crystal	space group	case	method	remark	result	lab value
HfTi2Te6	P-31m	P-31m order with 67% unlike pairs	PBEsol+DMFT	-	electronic specific heat coefficient 10.098 mJ/(mol K²)	-
MnB4	-	thin (010)-oriented layer, about 11 Å thick, with Ga for the outermost B	PBEsol+DMFT	-	electronic specific heat coefficient 6.735 mJ/(mol K²)	-
ZrNiRuGa	F-43m, no. 216	-	r2SCAN	-	energy above the hull (EAH) 78 meV atom⁻¹; cohesive energy (E_coh) 5.39 eV/atom; total DOS at the Fermi energy 0.57 per eV per atom; γ_bare 5.40 mJ/(mol K²); density 8.99 g cm⁻³	-
Ru3Pt	Pm-3m, no. 221	-	PET-OMAD-S (machine-learned potential)	-	αV/3 (300 K) 7.719 ppm/°C; heat-capacity-weighted average of the mode Grüneisen parameters at 300 K 2.506; Cp at 300 K 96.04 J/(mol K); entropy at 298.15 K 126.20 J/(mol K)	-
Mo72Ti16Si12 amorphous alloy	-	-	r2SCAN	a learned potential made the glass	D(EF) 0.78 per eV per atom; γ_band 2.2 ×10⁻⁴ k_B/K per atom	-
PtPdSe4	C2/m, no. 12	+0.75% biaxial strain in the (100) plane	PBEsol+DMFT	-	electronic specific heat coefficient 5.586 mJ/(mol K²)	-
TiSSe	Cmc2_1, no. 36	-	PBEsol+DMFT	-	electronic specific heat coefficient 1.515 mJ/(mol K²)	-
CoSb2S2O4F12	P-1, no. 2	-	r2SCAN+U+rVV10	-	vibrational entropy at 50 K 80 J/(mol K); vibrational entropy at 100 K 200 J/(mol K); vibrational entropy at 200 K 403 J/(mol K); vibrational entropy at 298 K 554 J/(mol K); vibrational entropy at 600 K 869 J/(mol K); vibrational entropy at 1000 K 1124 J/(mol K)	-
Ho2Cu2In	P4/mbm	-	r2SCAN	-	molar heat capacity at constant volume at 50 K 61.0 J/(mol K); molar heat capacity at constant volume at 100 K 101.0 J/(mol K); molar heat capacity at constant volume at 200 K 118.0 J/(mol K); molar heat capacity at constant volume at 298 K 121.5 J/(mol K); molar heat capacity at constant volume at 600 K 124.0 J/(mol K); molar heat capacity at constant volume at 1000 K 124.5 J/(mol K)	-
Y3RuNi2	P4/mmm	-	PBEsol+DMFT	-	electronic specific heat coefficient 8.580 mJ/(mol K²)	-
V2O5	Pnma, no. 62	-	r2SCAN+rVV10	-	molar heat capacity at constant volume at 50 K 19.6 J/(mol K); molar heat capacity at constant volume at 100 K 51.1 J/(mol K); molar heat capacity at constant volume at 200 K 96.6 J/(mol K); molar heat capacity at constant volume at 298 K 123.2 J/(mol K); molar heat capacity at constant volume at 600 K 156.1 J/(mol K); molar heat capacity at constant volume at 1000 K 167.3 J/(mol K)	V2O5 (Pmmn): heat capacity 127.7 J/(mol K) (298.15 K, evaluated compilation)
Ti4CN	P2/m, no. 10	-	r2SCAN	-	energy above the hull (EAH) 42 meV atom⁻¹; cohesive energy (E_coh) 6.26 eV/atom; total DOS at the Fermi energy 0.71 per eV per atom; γ_bare 10.08 mJ/(mol K²); density 4.71 g cm⁻³	-
Fe3As	P6_3/mmc, no. 194	-	PBEsol+DMFT	-	electronic specific heat coefficient 149.88 mJ/(mol K²)	-
CrNiAs	P-62m, no. 189	-	r2SCAN	-	energy above the hull (EAH) 0.0 meV atom⁻¹; cohesive energy (E_coh) 4.01 eV/atom; total DOS at the Fermi energy 0.26 per eV per atom; γ_bare 1.83 mJ/(mol K²); density 7.62 g cm⁻³	-
PbTiO3	P2/c, no. 13	-	r2SCAN	-	vibrational entropy at 50 K 19.5 J/(mol K); vibrational entropy at 100 K 47.5 J/(mol K); vibrational entropy at 200 K 96.0 J/(mol K); vibrational entropy at 298 K 132.5 J/(mol K); vibrational entropy at 600 K 208.5 J/(mol K); vibrational entropy at 1000 K 269.5 J/(mol K)	PbTiO3 (macedonite, P4mm): standard entropy 111.9 J/(mol K) (298.15 K)
YPtCuIn	F-43m, no. 216	-	r2SCAN	-	energy above the hull (EAH) 154 meV atom⁻¹; cohesive energy (E_coh) 4.71 eV/atom; total DOS at the Fermi energy 0.48 per eV per atom; γ_bare 4.56 mJ/(mol K²); density 10.22 g cm⁻³; formation enthalpy with spin-orbit coupling -0.674 eV/atom	-